DFT results

| Crystal | Symmetry | System | Functional | Remark | Result | experimental value |
|---|---|---|---|---|---|---|
| Na6Cd2O8 | P-6m2, hexagonal | - | r2SCAN+rVV10 | - | volume per atom 12.4 Å3/atom | - |
| GaCu2La | R-3m, rhombohedral | - | r2SCAN | - | enthalpy of formation -0.35 eV/atom | - |
| CuBa2TeO6 | I4/mmm, tetragonal | - | HSE06 | - | calculated min. direct gap 3.09 eV; calculated band gap including spin-orbit coupling 2.96 eV | - |
| 2H-WSe2 | P63/mmc | Cl on Se's site next to a vacancy of Se | r2SCAN | - | complex binding energy for Cl(Se)^{+} + V(Se)^{0} → (Cl(Se)-V(Se))^{+} (positive if bound) 0.14 eV; complex binding energy for Cl(Se)^{+} + V(Se)^{-} → (Cl(Se)-V(Se))^{0} (positive if bound) 0.65 eV | - |
| C10H20I2N2O2Si2 | P21/c, monoclinic | - | r2SCAN+rVV10 | - | effective hole mass along a direction 5° from the a axis 46 m₀ | - |
| C9H7N7 | Pc | - | r2SCAN+rVV10 | - | C46 -9.8 GPa | - |
| Y3Ga3Si2 | Cmcm | - | r2SCAN | - | bulk modulus B 82 GPa | - |
| NpAgBr5 | C2/c, monoclinic | - | r2SCAN+rVV10 | - | m*_DOS (electrons) 13 m₀; effective density of states in the conduction band at 300 K 1.2e+21 per cm³; splitting between the lowest CB and the next like-spin CB 0.01 eV; valence-band hole effective mass 5.4 m₀; valence-band density-of-states effective mass 5.5 m₀; effective density of states for holes at T = 300 K 3.2e+20 per cm³ | - |
| Sc5CuSe8 | F-43m, cubic | at T = 600 K | r2SCAN | - | 50% thermal conductivity accumulation frequency at 100 nm grain size 42 cm^-1; 90% thermal conductivity accumulation frequency at 100 nm grain size 110 cm^-1 | - |
| Cs2TaI4Cl2 | C2/m | - | r2SCAN+rVV10 | - | Ta quadrupolar coupling constant CQ (absolute value) 431 MHz; highest-frequency Ta NQR line 92.1 MHz; EFG Vzz (I) 33.5 ×10²¹ V/m²; asymmetry parameter η of the I EFG tensor 0.27; I quadrupolar coupling constant CQ (absolute value) 557 MHz; highest-frequency I NQR line 165 MHz | - |
| KY3F10 | Fm-3m | - | r2SCAN | - | enthalpy of formation -4.30 eV/atom | - |
| YK3Sb2O6 | P-3m1, trigonal | - | r2SCAN + SOC | - | spin-splitting energy ΔE (VB) 0.00 meV; k-linear spin-splitting coefficient of the valence band 0.00 eV Å; spin-orbit-induced spin splitting in the conduction band 0.00 meV; linear spin-splitting coefficient of the conduction band 0.00 eV Å | - |
| Co3Cr | I4/mmm, tetragonal | - | r2SCAN | - | Curie temperature 1230 K; TMF 1490 K; bandwidth of spin-wave excitations 713 meV | - |
| WSi2N4 | R3m, rhombohedral | - | r2SCAN+rVV10 | - | volume per atom 10.2 Å3/atom | - |
| AlCuCr | P4/nmm, tetragonal | - | r2SCAN | - | enthalpy of formation -0.14 eV/atom | - |
| Sc4Hf3O12 | P1 | - | HSE06 | - | calculated energy gap 5.99 eV | - |
| MgSrSbF | P4/nmm, tetragonal | oxygen-on-fluorine substitution (OF) | HSE06 | - | (-/0) defect level above the top of the valence band 0.03 eV; (-/0) defect level below the bottom of the conduction band 1.65 eV | - |
| In2CuAgTe4 | I-42m, tetragonal | - | r2SCAN+rVV10 | - | energy above the ground-state hull 4 meV per atom; energy of cohesion 3.15 eV/atom; mass density 6.00 g/cm³; SOC-corrected formation energy -0.318 eV/atom | - |
| wurtzite GaN | P63mc | Mn on Ga's site next to Si on Ga's site | HSE06 | - | complex binding energy for Mn(Ga)^{+} + Si(Ga)^{+} → (Mn(Ga)-Si(Ga))^{2+} (positive if bound) -0.26 eV; complex binding energy for Mn(Ga)^{0} + Si(Ga)^{+} → (Mn(Ga)-Si(Ga))^{+} (positive if bound) 0.18 eV; complex binding energy for Mn(Ga)^{-} + Si(Ga)^{+} → (Mn(Ga)-Si(Ga))^{0} (positive if bound) 0.59 eV | - |
| C22H16Ag4N14O12 | P-1, triclinic | - | r2SCAN+rVV10 | - | N–H nearest-neighbor distance 1.03 Å; C–H nearest-neighbor distance 1.08 Å; C–O nearest-neighbor distance 1.23 Å; C–N nearest-neighbor distance 1.34 Å; closest C–C contact distance 1.38 Å; Ag–N nearest-neighbor distance 2.12 Å | - |
| Mg2HfTiN4 | R-3m | - | r2SCAN | - | bulk modulus B 205 GPa | - |
| In2Si2O7 | C2/m, monoclinic | hydrogen interstitial (H(i)) | r2SCAN with HSE06 band edges | - | unpaired electron number in the q = +1 state 0.00; unpaired electron number in the q = 0 state 1; unpaired electron number in the q = -1 state 0.00 | - |
| monoclinic TiNi | - | - | MEAM (force field) | doubtful: it relaxed to a cell whose proportions differ from the given one's by over 8% | volume per atom 14.0 Å3/atom | volume 13.69 Å³/atom (diffraction) |
| InAu2Ba2 | Immm, orthorhombic | - | r2SCAN | - | calculated energy gap 0.00 eV | - |